Simulation summary

1. manganese chromate (space group P2/c): r2SCANh volume 9.1 Å³/atom; vs experiment: MnCrO4 (Cmcm): volume = 12.84 Å³/atom (298 K, diffraction)